Simulation summary

At the r2SCAN level, Zn3Ga8 (Pm-3m, no. 221) shows a mean Bader basin volume V_Bader of Zn of 15.8 Å³ and a mean Bader basin volume V_Bader of Ga of 18.9 Å³.
According to r²SCAN+rVV10 with HSE06 band edges, F on S's site in Pt2SnS6 (C2/m) (site 4i at 0.33 0 0.9, in the growth that favours it most) has an energy of defect formation with the Fermi level at the gap centre of 1.09 eV.
According to PET-MAD-S 1.6 (machine-learned potential), MgYCu (P-62m, no. 189) has a bulk modulus B of 56 GPa.
According to r2SCAN, Ti2ZnC (R-3m, no. 166) has a bulk modulus B of 132 GPa.
According to r2SCAN, Ir2SnSb (Pmc21, no. 26) has a worst-axis resistivity scaling figure of merit ρ0 × λ of 37.2 ×10⁻¹⁶ Ω m².
At the r2SCAN level, a neutral Mg-on-Ni antisite in SrMg11Ni (C2/m) (52-atom cell, from the pure elements) shows a defect formation energy of -0.01 eV.
According to r2SCAN, SmZnGa (P63/mmc, no. 194) has a 450 nm reflectance of 36 %, a 550 nm reflectance of 42 %, a 633 nm reflectance of 48 % and a 650 nm reflectance of 50 %.
At the r²SCAN, against HSE06's band edges level, an oxygen-site vacancy in AgIn8GaAl6O24 (P-6m2, no. 187) shows a distance of the deepest charge transition level from the closer band edge of 0.80 eV.
According to HSE06, Cs3Cd2MnF9 (P-3m1, no. 164) has a calculated band gap of 3.97 eV.
At the r2SCAN level, TmWO4Br (P-1, no. 2) (remark: without LO-TO splitting) shows a highest Γ-point phonon frequency of 1002 cm-1.
At the r2SCAN level, TiMnRhSi (F-43m) shows a Pugh's ratio B/G of 1.80, a speed of longitudinal sound waves of 7.35 km s⁻¹, a sound velocity vT (shear mode) of 4.15 km s⁻¹, an average sound velocity of 4.62 km s⁻¹, a characteristic Debye temperature Θ of 592 K and an amorphous limit of the lattice thermal conductivity of 1.6 W/mK.
According to r2SCAN, Sc4CuAl (Cm, no. 8) has a plasma frequency ωp of 2.58 eV, an rms band velocity at the Fermi level of 3.10 ×10⁵ m/s, a ρ·λ of 24.3 ×10⁻¹⁶ Ω m², a lowest free-carrier plasma energy of 1.40 eV, a largest principal value of ωp of 3.73 eV and a ρ × λ (best axis) of 12.7 ×10⁻¹⁶ Ω m².
According to HSE06 + SOC, SrIr2Ge2 (I4/mmm, no. 139) has a number density of carriers of each sign without doping at 300 K of 3.8e+21 cm⁻³, a number density of carriers of each sign without doping at 600 K of 3.8e+21 cm⁻³ and a number density of carriers of each sign without doping at 900 K of 3.9e+21 cm⁻³.
According to r²SCAN+U, chromium tantalate (Cmmm, no. 65) has a net magnetization of 0.00 μB/atom.
At the HSE06 + SOC level, n-type carriers in CsRb2PdF5 (P4/mbm, no. 127) (remark: The electrons are so heavy that they may hop rather than move in bands, which the calculation assumes) shows a Seebeck coefficient at 600 K and a carrier concentration of 1e+18 cm⁻³ of -800 μV/K, a Seebeck coefficient at 600 K and a carrier concentration of 1e+19 cm⁻³ of -602 μV/K, a Seebeck coefficient at 600 K and a carrier concentration of 1e+20 cm⁻³ of -402 μV/K and a Seebeck coefficient at 600 K and a carrier concentration of 1e+21 cm⁻³ of -197 μV/K.
According to r²SCAN-L, Zr3TiSe8 (P-43m, no. 215) has an enthalpy of formation of -1.15 eV per atom.
According to r2SCAN, NiPt2Te4 (C2/m, no. 12) has a worst-axis resistivity scaling figure of merit ρ0 × λ of 23.4 ×10⁻¹⁶ Ω m².
At the r2SCAN level, Mg2GaSbN4 (Pmn21, no. 31) shows an electric field gradient Vzz at Mg of -0.86 ×10²¹ V/m², an asymmetry parameter η of the Mg EFG tensor of 0.40, an unsigned quadrupole coupling constant (QCC) of Mg of 4.13 MHz, a Mg NQR frequency ν_NQR (highest line) of 1.20 MHz, an electric field gradient Vzz at Ga of 1.46 ×10²¹ V/m² and an asymmetry parameter η of the Ga EFG tensor of 0.33.
According to r2SCAN, BaCa2LaRh (P4/mmm, no. 123) has an avg. Bader charge (Ba) of 0.58 e, an avg. Bader charge (Ca) of 1.10 e, an avg. Bader charge (La) of 0.51 e and an avg. Bader charge (Rh) of -3.01 e.
According to r²SCAN+rVV10, RhS2Br12 (R-3m, no. 166) has an unscreened Drude ħω_p of 1.16 eV, a minimum unscreened ħω_p over polarizations of 1.08 eV, a lowest bulk plasmon energy of 4.61 eV, a transparency bandwidth above the plasmon resonance of 0.00 eV, a total solar absorptance of an opaque surface of 75 % and a luminous transmittance of a 10 nm thick film of 49 %.
According to LDA, BN (F-43m) (+2% biaxial strain in the (111) plane) has a min. optical phonon freq. at Γ (imag. as negative) of 998.8 cm-1, a mean high-frequency relative permittivity of 4.603, a static refractive index n(0) averaged over directions of 2.145 and an optical anisotropy Δn (ne − no) of -0.031. Measurements on unstrained BN (F-43m) find a refractive index of 2.1 (300 K, infrared). Measurements on unstrained BN (hexagonal layered (hBN), P63/mmc) find a size of the birefringence of 0.9 (single crystal, at 250 nm, optically negative, imaging spectroscopic ellipsometry). Measurements on unstrained BN (zincblende, F-43m) find an electronic permittivity of 4.5.
According to MACE-MPA-0 (machine-learned potential), Zr2TaSn (Cmcm) has a Voigt–Reuss–Hill shear modulus of 42.17 GPa, a Hill-averaged Young's modulus of 114.2 GPa, a Poisson's ratio from the Hill-averaged bulk and shear moduli of 0.354, a polycrystalline P-wave velocity of 4.416 km s⁻¹, a polycrystalline transverse sound velocity of 2.098 km s⁻¹ and a Debye temperature derived from elastic moduli of 255.2 K.
According to SevenNet-l3i5 (machine-learned potential), 15R-silicon carbide (R3m, no. 160) (uniaxial ε_[11-20] = +1.6%, ε⊥ = 0) (remark: without LO-TO splitting) has a highest Γ-point phonon frequency of 887 cm-1. Measurements on unstrained SiC (15R, R3m) find a highest zone-centre phonon of 965 cm⁻¹ (Raman).
According to r2SCAN, aluminate sodalite Cd4Al6O12S has a largest ωLO among the polar modes of 893 cm-1.
At the r2SCAN level, Sc2Rh5SnGe2 (P4/mbm, no. 127) shows a D(EF) with spin-orbit interaction of 0.44 per eV per atom.
At the PBE0 level, a germanium-site vacancy in α-quartz germanium dioxide (remark: v_Ge can rearrange into a lower defect) shows a metastable acceptor ionization energy (−/0) of 4.10 eV, a metastable transition level ε(2−/−) measured from the VBM of 3.73 eV and a metastable transition level ε(3−/2−) measured from the VBM of 5.38 eV.
According to r²SCAN+rVV10, the orthorhombic PtSi(101)/monoclinic ZrSe3(001) interface (remark: this method failed a lab check: work of separation) has a work of separation per unit area of 0.963 J m-2.
At the r2SCAN level, AgCrTiS4 (P1, no. 1) shows a S 3p orbital occupancy per atom of 4.7 and a barycentre of the filled part of the S 3p band referenced to the valence band edge Ev of -3.02 eV.
According to r²SCAN+rVV10 shifted to the HSE06 gap, K2AcScTe4 (P2/m, no. 10) has a calculated absorption onset energy minus bandgap of 0.50 eV, a direct absorption onset at α = 10 μm⁻¹ of 2.61 eV, a direct absorption coefficient at 589 nm of 0.18 per μm and a limiting efficiency of a 0.5-micrometre-thick solar cell based on the direct absorption spectrum of 13.5 %.
At the r2SCAN level, Nb2AuIn (I4/mmm) shows a real part of the dielectric constant at a wavelength of 633 nm of 4.9 and an imaginary part of the dielectric function at 633 nm of 21.
According to RPBE, MoB2O6 (P1, no. 1) (compare: mixture) has a RPBE equilibrium volume of 14.47 Å³/atom and a RPBE enthalpy of formation ΔHf at 0 K of -2.054 eV per atom.
According to PBEsol, Ta4O (I4/mmm) has an atomic volume of 15.1 Å³/atom.